Computed values

LaPd₂ZnAl (P4/nmm, no. 129)
functional: r²SCAN
plasma frequency: 4.58 eV
rms Fermi velocity: 5.28 ×10⁵ m/s
resistivity times mean free path: 13.1 ×10⁻¹⁶ Ω m²
lowest plasma frequency: 3.56 eV
highest plasma frequency: 5.02 eV
resistivity times mean free path along best axis: 10.7 ×10⁻¹⁶ Ω m²

C₁₈H₁₂ClCu₂N₄O₂ (Ama2, no. 40)
functional: r2SCAN+rVV10
calculated band gap: 1.41 eV

Te₄O₉ (R3̄, no. 148)
functional: r2SCAN+D3(BJ)
lattice constant a: 9.329 Å
lattice constant c: 14.56 Å
density: 5.940 g/cm³
mean distance to the nearest neighbour: 1.905 Å
mean distance from Te to its 4 nearest neighbours: 1.971 Å
expt.: a = 9.32, c = 14.486 Å (diffraction), density 5.9 g/cm³ (single crystal)

Na₅VO₅ (Pbcm, no. 57)
functional: r²SCAN
remark: without LO-TO splitting
top optical phonon: 897 cm⁻¹